With DFT-r2SCAN, we obtain for NaTl (Cmcm, No. 63) (remark: elastically unstable) an elastic tensor component C11 of 24.0 GPa, an elastic tensor component C12 of 16.7 GPa, an elastic tensor component C13 of 11.6 GPa, an elastic tensor component C22 of 32.1 GPa, an elastic tensor component C23 of 4.3 GPa and an elastic tensor component C33 of 42.5 GPa.
Calculations on ZnCu3O4 (Pmm2, No. 25) with r²SCAN+rVV10 yield an E_form of -0.89 eV/atom.
With r²SCAN+rVV10, we obtain for ZrS2 (R-3m, No. 166) (at T = 300 K) a median mean free path of heat-carrying phonons of 68 nm, a median vg (heat carriers) of 3.7 km s⁻¹ and a median phonon lifetime (heat-carrying modes) of 17 ps.
With DFT-r2SCAN, we obtain for CaVTeO6 (P-31c, No. 163) (remark: without LO-TO splitting) a maximum zone-center phonon frequency (no LO-TO splitting) of 735 cm⁻¹.
With DFT-r2SCAN, we obtain for LiCd2InSe2S2 (Fmm2, No. 42) a lowest zone-centre optic mode frequency (negative when imaginary) of 58.49 cm⁻¹, an average electronic part of the relative permittivity of 5.423 and an orientationally averaged refractive index in the long-wavelength limit of 2.329.
With DFT-r2SCAN, we obtain for PbHgTeO6 (P-31c, No. 163) a Bader volume averaged over Pb sites of 14.1 Å3, a Bader volume averaged over Hg sites of 18.7 Å3, a Bader volume averaged over Te sites of 8.7 Å3 and a Bader volume averaged over O sites of 13.8 Å3.
Calculations on a neutral H interstitial in Mg6Y2Zr (P6/mmm) (27-atom cell) with DFT-HSE06 yield a density of states N(E) averaged over approximately EF ± 0.4 eV of 0.625 states/eV per atom.
Calculations on Ba6MgAg3 (P21/m, No. 11) with DFT-r2SCAN yield a principal EFG component Vzz at the Mg site of 0.45 ×10²¹ V/m², an EFG asymmetry parameter η at the Mg site of 0.97, a Mg quadrupolar coupling magnitude of 2.17 MHz and a highest ν_NQR(Mg) of 0.578 MHz.
Calculations on ZrTe2 (Cmc21, No. 36) with HSE06+D3(BJ) yield a theoretical band gap Eg of 0.00 eV.
With DFT-r2SCAN, we obtain for SrZn4Ge2 (Cmmm, No. 65) a magnetization M of 0.00 μB/atom.
With r²SCAN with HSE06 band edges, we obtain for the O self-interstitial in high-temperature La2WO6 (remark: further charges may be stable) a (+1/0) CTL above the VBM of 1.40 eV and a donor ionization energy (+1/0) of 2.94 eV.
With r²SCAN+U, we obtain for Ba2ZnGe2O7 (P-421m, No. 113) (remark: with a line 81% as strong at 690 cm⁻¹) a wavenumber of the most intense infrared absorption band of 307 cm⁻¹.
With r²SCAN+rVV10, we obtain for boron nitride (110) [F-43m] on iron (110) [Im-3m] (remark: an idealized interface; this method failed its lab check) an inverse interface capacitance with both electronic and lattice screening of -1.5 m²/F and a relaxed-ion EOT penalty of -0.5 Å.
Calculations on LiBa4Ga5Se12 (P-421c, No. 114) with DFT-r2SCAN yield a unit-cell edge length a of 13.720 Å and a unit-cell edge length c of 6.560 Å. Experiment gives it a = 13.591, c = 6.515 Å (93 K, diffraction).
Calculations on MnNiCu2 (I-4m2, No. 119) with DFT-r2SCAN yield a worst-axis resistivity scaling figure of merit ρ0 × λ of 11.2 ×10⁻¹⁶ Ω m² and a transport spin polarisation of 52 %.
With r²SCAN+rVV10, we obtain for BiIn2Te3 (Immm, No. 71) a width of the hyperbolic region of 0.00 eV and a mean ε2 over 800–2500 nm (interband only, no Drude term) of 38.